First-principles data

Ba4C4F2MgN8 [P2_1/c]
functional: r²SCAN
mean on site force constant (Ba): 95 N/m
mean on site force constant (Mg): 120 N/m
mean on site force constant (C): 870 N/m
mean on site force constant (N): 479 N/m
mean on site force constant (F): 62 N/m

CuSe2Te [Cm]
functional: r²SCAN+rVV10
resistivity times mean free path along worst axis: 262 ×10⁻¹⁶ Ω m²

TlBrF2 [C2/m]
functional: r²SCAN+rVV10
electrons per atom (filled shells, Tl 6s): 0.8
band centre from the valence band top (filled shells, Tl 6s): -5.45 eV
electrons per atom (filled shells, Tl 6p): 0.7
band centre from the valence band top (filled shells, Tl 6p): -2.94 eV
electrons per atom (filled shells, Br 4p): 5.1
band centre from the valence band top (filled shells, Br 4p): -1.30 eV

orthorhombic SrSnO3 [Pnma]
functional: ensemble Monte Carlo (on r²SCAN's valleys corrected by HSE06)
maximum drift velocity of electrons: 2.18 10⁷ cm/s
field at which electrons reach 90% of their maximum velocity: 370 kV/cm
electron mobility along the field by Monte Carlo: 130 cm²/(V s)
mean energy of electrons at 300 kV/cm: 0.124 eV
mean velocity of electrons over their first 50 nm at 300 kV/cm: 1.60 10⁷ cm/s
drift velocity of electrons at 300 kV/cm: 1.68 10⁷ cm/s

L12 Pt3Sn [Pm-3m]
functional: r²SCAN
permittivity at 633 nm (ε1): 15
permittivity at 633 nm (ε2): 48

Au2BiTe [R-3m]
functional: r²SCAN+rVV10
colour CIELAB (L*): 88
colour CIELAB (a*): 1
colour CIELAB (b*): 0.00
colour CIELAB (C*): 1

Ag2CdF8Ga [P2/m]
functional: r²SCAN
electron density of states mass: 6.2 m_e
effective density of conduction states at 300 K: 3.8e+20 per cm³
distance to the next conduction band of its spin: 2.71 eV
distance to the conduction bottom of the other spin: 2.09 eV
hole mass: 7.7 m_e
hole density of states mass: 7.6 m_e

AuInLaPd(11-20) surface [R3m], 7.1-Å-thick slab
functional: r²SCAN+SOC
remark: doubtful: it includes the strain energy of another functional's geometry
surface energy: 0.99 J/m2

C40 titanium disilicide(0001) surface, 4.4-Å-thick slab
functional: HSE06
work function: 3.88 eV
observed: TiSi2 (Fddd): work function 3.95 eV

CoGaMnW [I4/mmm]
functional: SG4
volume: 12.3 Å³/atom

Ge2Pt2Zn [P-3m1], pressurized to 8 GPa
functional: PET-MAD-S 1.6 (machine-learned potential)
volume: 16.0 Å³/atom

FeMnRuV [F-43m]
functional: r²SCAN
permittivity at 633 nm (ε1): 1.4
permittivity at 633 nm (ε2): 37

Gd2Zr2O7 [C2/m], at 300 K
functional: r²SCAN
lattice thermal conductivity: 4.9 W/(m K)
isotopically pure lattice thermal conductivity: 4.9 W/(m K)
lattice thermal conductivity in 100 nm grains: 3.5 W/(m K)
lattice thermal diffusivity: 2.5 mm²/s
isochoric heat capacity: 1.97 MJ/(m³ K)
heat capacity weighted anharmonic linewidth percent of frequency: 3.3
observed: Gd2Zr2O7 (phase not stated): thermal conductivity 1.6 W/(m K)

CoNi5V2 [Pbam]
functional: r²SCAN with spin–orbit coupling
spin magnetisation: 0.16 T

ScAu [Pm-3m]
functional: r²SCAN
formation energy: -0.86 eV/atom
observed: formation enthalpy -152 kJ/mol

Ag2GeO6Te [P-31c], T = 300 K
functional: r²SCAN
lattice thermal conductivity (a): 2.7 W/(m K)
lattice thermal conductivity (b): 2.7 W/(m K)
lattice thermal conductivity (c): 1.0 W/(m K)